r2SCAN+U gives the titanium vanadium oxide Ti2VO6 in Pnnm, no. 58 a pressure derivative of the band gap of -9.7 meV/GPa, a calculated band gap volume deformation potential of 1.48 eV, a calculated dE_g^dir/d ln V of 0.92 eV, a volume dependence of the magnetic moment, ∂ln m/∂ln V of 0.34 and a bulk modulus under hydrostatic loading of 153 GPa.

r2SCAN+rVV10 predicts that Ca5MgSe6 in C2/m has a pressure derivative of the band gap of -44.6 meV/GPa, a calculated band gap volume deformation potential of 2.48 eV, a calculated dE_g^dir/d ln V of 1.05 eV and a bulk modulus under hydrostatic loading of 55.6 GPa.

r2SCAN+rVV10 predicts that O8PtS2 in C2/m, no. 12 has a pressure derivative of the band gap of -36.6 meV/GPa, a calculated band gap volume deformation potential of 0.62 eV, a calculated dE_g^dir/d ln V of 0.55 eV and a bulk modulus under hydrostatic loading of 16.9 GPa.

DFT-r2SCAN predicts that MgO7Se2 in P-1, no. 2 has a pressure derivative of the band gap of 91.4 meV/GPa, a calculated band gap volume deformation potential of -2.17 eV, a calculated dE_g^dir/d ln V of -2.17 eV and a bulk modulus under hydrostatic loading of 23.8 GPa.

r2SCAN+rVV10 gives Ca5In2As6 in Pbam a pressure derivative of the band gap of -1.9 meV/GPa, a calculated band gap volume deformation potential of 0.10 eV, a calculated dE_g^dir/d ln V of 0.10 eV and a bulk modulus under hydrostatic loading of 53.1 GPa.

r2SCAN+rVV10 gives defect chalcopyrite CdGa2Se4 in I-4, no. 82 a pressure derivative of the band gap of 50.4 meV/GPa, a calculated band gap volume deformation potential of -2.08 eV, a calculated dE_g^dir/d ln V of -2.08 eV and a bulk modulus under hydrostatic loading of 41.1 GPa. Experimentally, it has a bulk modulus of 41.5 GPa (experimental value quoted from Grzechnik et al.).

DFT-r2SCAN predicts that N2OZr2 in P1, no. 1 has a pressure derivative of the band gap of -2.8 meV/GPa, a calculated band gap volume deformation potential of 0.59 eV, a calculated dE_g^dir/d ln V of 0.01 eV and a bulk modulus under hydrostatic loading of 212 GPa.

DFT-r2SCAN gives Ba4O8SbY in Cmmm, no. 65 a pressure derivative of the band gap of -11.6 meV/GPa, a calculated band gap volume deformation potential of 1.24 eV, a calculated dE_g^dir/d ln V of 1.40 eV and a bulk modulus under hydrostatic loading of 107 GPa.

DFT-r2SCAN predicts that the magnesium zinc phosphide MgZn2P2 in P-3m1, no. 164 has a pressure derivative of the band gap of 14.1 meV/GPa, a calculated band gap volume deformation potential of -1.12 eV, a calculated dE_g^dir/d ln V of -2.45 eV and a bulk modulus under hydrostatic loading of 79.5 GPa.

DFT-r2SCAN predicts that MnO2Se2Y2 in P-4m2, no. 115 has a pressure derivative of the band gap of -3.2 meV/GPa, a calculated band gap volume deformation potential of 0.24 eV, a calculated dE_g^dir/d ln V of 0.64 eV, a volume dependence of the magnetic moment, ∂ln m/∂ln V of 0.26 and a bulk modulus under hydrostatic loading of 76.0 GPa.

DFT-r2SCAN gives ClCuLaNb2O7 in P4/mmm, no. 123 a pressure derivative of the band gap of 3.9 meV/GPa, a calculated band gap volume deformation potential of -0.60 eV, a calculated dE_g^dir/d ln V of -1.48 eV, a volume dependence of the magnetic moment, ∂ln m/∂ln V of 0.26 and a bulk modulus under hydrostatic loading of 153 GPa.

r2SCAN+rVV10 predicts that ReTe2Cl12 in P-1 has a pressure derivative of the band gap of -41.8 meV/GPa, a calculated band gap volume deformation potential of 0.61 eV, a calculated dE_g^dir/d ln V of 0.55 eV, a volume dependence of the magnetic moment, ∂ln m/∂ln V of 0.05 and a bulk modulus under hydrostatic loading of 14.5 GPa.

DFT-r2SCAN predicts that Ca2HgSn in Fm-3m has a pressure derivative of the band gap of -65.9 meV/GPa, a calculated band gap volume deformation potential of 2.63 eV, a calculated dE_g^dir/d ln V of 2.57 eV and a bulk modulus under hydrostatic loading of 40.0 GPa.

DFT-r2SCAN gives KNaAl2O(AsO4)2 in Pnma a pressure derivative of the band gap of 49.5 meV/GPa, a calculated band gap volume deformation potential of -3.21 eV, a calculated dE_g^dir/d ln V of -3.21 eV and a bulk modulus under hydrostatic loading of 64.9 GPa.

DFT-r2SCAN gives AgN2P in I-42d, no. 122 a pressure derivative of the band gap of 20.9 meV/GPa, a calculated band gap volume deformation potential of -4.14 eV, a calculated dE_g^dir/d ln V of -4.73 eV and a bulk modulus under hydrostatic loading of 198 GPa.

r2SCAN+U predicts that the cesium vanadium fluoride CsVF5 in C2/c, no. 15 has a pressure derivative of the band gap of -38.9 meV/GPa, a calculated band gap volume deformation potential of 0.79 eV, a calculated dE_g^dir/d ln V of 0.86 eV, a volume dependence of the magnetic moment, ∂ln m/∂ln V of 0.02 and a bulk modulus under hydrostatic loading of 20.2 GPa.

r2SCAN+rVV10 predicts that C12H12Br3N2Sb in P-1, no. 2 has a pressure derivative of the band gap of -250 meV/GPa, a calculated band gap volume deformation potential of 2.76 eV, a calculated dE_g^dir/d ln V of 2.76 eV and a bulk modulus under hydrostatic loading of 11.1 GPa.

DFT-r2SCAN gives GaAl4P5 in Imm2 a pressure derivative of the band gap of -20.1 meV/GPa, a calculated band gap volume deformation potential of 1.81 eV, a calculated dE_g^dir/d ln V of 1.85 eV and a bulk modulus under hydrostatic loading of 90.1 GPa.

DFT-r2SCAN gives the mercury fluoride HgF2 in Fm-3m, no. 225 a pressure derivative of the band gap of 0.5 meV/GPa, a calculated band gap volume deformation potential of -0.06 eV, a calculated dE_g^dir/d ln V of -0.06 eV and a bulk modulus under hydrostatic loading of 106 GPa. When HgF2 (Fm-3m) is measured, the bulk modulus is 94.4 GPa (powder, high-pressure X-ray diffraction).

r2SCAN+rVV10 predicts that the potassium cerium scandium selenide K2CeSc2Se6 in C2/m, no. 12 has a pressure derivative of the band gap of 11.9 meV/GPa, a calculated band gap volume deformation potential of -0.40 eV, a calculated dE_g^dir/d ln V of -0.49 eV and a bulk modulus under hydrostatic loading of 33.6 GPa.

DFT-r2SCAN predicts that the copper mercury gallium sulfide CuHg2GaS4 in I-4, no. 82 has a pressure derivative of the band gap of 46.4 meV/GPa, a calculated band gap volume deformation potential of -3.25 eV, a calculated dE_g^dir/d ln V of -3.25 eV and a bulk modulus under hydrostatic loading of 70.0 GPa.

DFT-r2SCAN gives the barium tungsten oxide Ba3WO6 in C2/m, no. 12 a pressure derivative of the band gap of 10.7 meV/GPa, a calculated band gap volume deformation potential of -1.07 eV, a calculated dE_g^dir/d ln V of -2.07 eV and a bulk modulus under hydrostatic loading of 99.6 GPa.

DFT-r2SCAN gives CF2O3Pb2 in Pbcn, no. 60 a pressure derivative of the band gap of 3.3 meV/GPa, a calculated band gap volume deformation potential of -0.18 eV, a calculated dE_g^dir/d ln V of -1.02 eV and a bulk modulus under hydrostatic loading of 53.6 GPa.

DFT-r2SCAN gives the yttrium iridium oxide Y5Ir2O12 in C2/m, no. 12 a pressure derivative of the band gap of -4.0 meV/GPa, a calculated band gap volume deformation potential of 0.66 eV, a calculated dE_g^dir/d ln V of 0.56 eV, a volume dependence of the magnetic moment, ∂ln m/∂ln V of 0.02 and a bulk modulus under hydrostatic loading of 163 GPa.